{"compound": "TlF", "space_group": "F-43m", "method": "r²SCAN+rVV10", "ρ [g/cm^3]": 6.98, "energy relative to competing phases [meV per atom]": 172, "atomization energy per atom [eV/atom]": 3.34, "expt.": "TlF (Pbcm): cohesive energy 3.02 eV per atom (heats of formation); TlF (orthorhombic, Pbcm): density 8.36 g/cm³"}
{"compound": "Cs2Ag2F13", "space_group": "P-1", "method": "DFT (r2SCAN)", "maximum local magnetic moment [μ_B]": 0.79, "net magnetization [T]": 0.04, "magnetic energy difference ΔE = E_other − E_FM (lowest-energy other order) [meV per magnetic atom]": 0.0}
{"compound": "W2CSi", "space_group": "P-6m2", "method": "DFT (r2SCAN)", "formation energy per atom [eV/atom]": 0.0}
{"compound": "Rb2Sn2O5", "space_group": "C2/m", "method": "r²SCAN+rVV10", "ρ [g/cm^3]": 4.89, "atomization energy per atom [eV/atom]": 4.27}
{"compound": "TaS", "space_group": "P63/mmc", "method": "DFT (r2SCAN)", "mean atomic volume [Å³/atom]": 15}
{"compound": "CaAuSb", "space_group": "P63/mmc", "method": "DFT (LDA)", "mean atomic volume [Å³/atom]": 24, "expt.": "volume 23.85 Å³/atom (diffraction)"}
{"compound": "CaBiO2Br", "space_group": "Cmcm", "method": "r²SCAN+rVV10", "magnetic moment [Bohr magnetons per atom]": 0.0}
{"compound": "epsilon-InSe", "space_group": "P-6m2", "system": "2D sheet, 1-layer", "method": "PET-OMat-S+D3(BJ) (machine-learned potential)", "cleaving energy [J/m²]": 0.3}
{"compound": "PuB4", "space_group": "P4/mbm", "method": "DFT (PBE)", "maximum local magnetic moment [μ_B]": 4.41, "net magnetization [T]": 0.00, "absolute value of the spin polarization at E_F [%]": 0.0, "magnetic energy difference ΔE = E_other − E_FM (lowest-energy other order) [meV per magnetic atom]": -133}
{"compound": "AlO(OH)", "space_group": "R3m", "method": "mBJ", "calculated minimum direct gap minus fundamental gap with the modified Becke–Johnson potential [eV]": 0.14}
{"compound": "CuGaAl", "space_group": "P4/nmm", "method": "r²SCAN, from the optical spectrum", "Drude plasma frequency [eV]": 7.21}
{"compound": "Zn2PCl", "space_group": "I-42d", "method": "DD-r²SCANH with spin-orbit coupling", "calculated electronic band gap [eV]": 3.5}